Simulation summary

compound	symmetry	case	theory	remark	result	measured
Sc₂FeRh	P4/mmm	-	r²SCAN	-	L* (CIELAB colour) 76; CIELAB a* -4; b* (CIELAB color) 6; C* 7	-
PdCu₄	I4/m	-	MEAM (force field)	-	cell volume per atom 12.0 Å^3/atom	PdCu4 (P42/m): volume = 12.44 Å³/atom (diffraction)
PbSn(AsO4)2	C2/m	-	r²SCAN	-	electron effective mass along [010] 0.39 mₑ; effective mass of electrons at an angle of 14° to the crystallographic c axis 0.48 mₑ; electron effective mass at 14° from the normal to the bc plane 0.71 mₑ	-
Sr₂Au₂Sb	Immm	-	r²SCAN+rVV10	-	elastic stiffness constant C44 10.1 GPa; elastic stiffness constant C55 30.9 GPa; elastic stiffness constant C66 24.6 GPa	-
CsSiBO₄	Pna2₁	-	r²SCAN	-	computed band gap Eg 6.13 eV	-
EuHfRh₂	P4/mmm	-	r²SCAN	-	Eu 5d PDOS at EF (states/eV/Eu atom) 0.30; Eu 4f PDOS at EF (states/eV/Eu atom) 0.71; Hf 5d PDOS at EF (states/eV/Hf atom) 0.28; Rh 4d PDOS at EF (states/eV/Rh atom) 0.33	-
BeP₂	Pna2₁	-	r²SCAN	-	shear elastic modulus 66 GPa; Young's modulus 158 GPa	-
TlGaSe₂	I4/mcm	-	the study of doping limits (r²SCAN+rVV10, against HSE06's band edges)	-	n-type doping limit below the conduction band minimum -0.29 eV	-
Ta2Ru5Co	P4/mmm	-	PET-OMat-S (machine-learned potential)	-	lowest optical phonon frequency at Γ (imaginary shown as negative) 102.8 cm-1	-
amorphous Zn₀.₆₅In₀.₃Ga₀.₀₅O₁.₁₈	-	-	r²SCAN with HSE06's shift	a learned potential made the glass	refractive index n at λ = 633 nm 2.112	-
SrSnGeO₅(1 0 0) surface	C2/c	O termination above O and SrSnGeO, from the bulk band edges	HSE06	-	conduction band minimum below the vacuum level 3.48 eV	-
Cu3PSe3S	Cm	interstitial H, in the growth that favours it most	r²SCAN with HSE06 band edges	-	defect formation energy at the valence band maximum (q = +1) 1.20 eV; defect formation energy at the valence band maximum (q = 0) 2.09 eV; defect formation energy at the valence band maximum (q = -1) 2.21 eV	-
chalcopyrite CuBS₂	-	-	PBEsol	-	enthalpy of formation -0.42 eV/atom	-
stannite Cu2HgSnSe4	I-42m	electrons	r²SCAN + SOC	The undoped crystal's own electrons and holes change the coefficient by 10 μV/K or more up to 10¹⁸ per cm³ at 300 K, up to 10¹⁹ at 600 K and up to 10²⁰ at 900 K, and the second set's often at heavier doping and lower temperature too. Those values hang on the gap, and on giving electrons and holes the same relaxation time. r2SCAN can close a real gap	thermoelectric power (TEP) at 300 K with doping of 1e+18 per cubic centimetre -71 μV/K; thermoelectric power (TEP) at 300 K with doping of 1e+19 per cubic centimetre -93 μV/K; thermoelectric power (TEP) at 300 K with doping of 1e+20 per cubic centimetre -56 μV/K	-
beta-CoSO₄	-	-	r²SCAN+U	-	frequency-pressure slope of the highest phonon mode 6.1 cm-1/GPa; Gruneisen parameter of the highest phonon mode 0.41; lowest mode Grüneisen parameter γi, excluding modes below 50 cm-1 -0.9; B 81 GPa	-
BaSrTi₂Sn₄O₁₂	I4mm	+2% biaxial strain in (001), no Poisson relaxation	PBEsol	-	mean distance to the closest neighbouring atom 2.107 Å; shortest Ba–X distance (X in the first shell) 2.714 Å; longest Ba bond length in the first coordination shell 3.002 Å	-
BeTe	R-3m	at 300 K	r²SCAN+rVV10	-	lattice contribution to the thermal conductivity along a within one grain of size 100 nm 15 W/(m K); b-axis lattice thermal conductivity of a single 100 nm grain 15 W/(m K); intragranular κ_lat along the c axis (grain size 100 nm) 0.98 W/(m K)	-
LaTc₂Ge₂	I4/mmm	-	r²SCAN	-	enthalpy of formation -0.48 eV/atom	-
tetragonal double perovskite Sr₂CdWO₆(1 1 2) surface	-	2 O termination above O, from the bulk band edges	r²SCAN	-	conduction band minimum below the vacuum level 2.85 eV	-
Pr₃Si₆N₁₁	P4bm	-	HSE06	4f levels left out	computed band gap Eg 4.07 eV	-
Co4NiSi5	P4/m	neutral Ni-on-Co antisite, 30-atom cell	PBEsol+DMFT	-	maximum long-time d-shell magnetic moment in the paramagnetic phase 0.195 μB; largest instantaneous d-shell magnetic moment 1.310 μB	-
Rb₂TlBi	P2₁/m	300 K	r²SCAN+rVV10	-	median speed of heat-carrying phonons along the highest-κ direction 0.98 km s⁻¹; median lifetime of the phonons responsible for heat conduction along the easiest heat-flow direction 9.0 ps	-
SnGe₃	P-4m2	-	HSE06	doubtful: it includes the strain energy of another functional's geometry	enthalpy of formation 0.05 eV/atom	-
Zr₃Rh₂Pd	P4/mmm	-	r²SCAN	-	average Zr Bader charge 1.56 e; average Rh Bader charge -1.61 e; average Pd Bader charge -1.44 e	-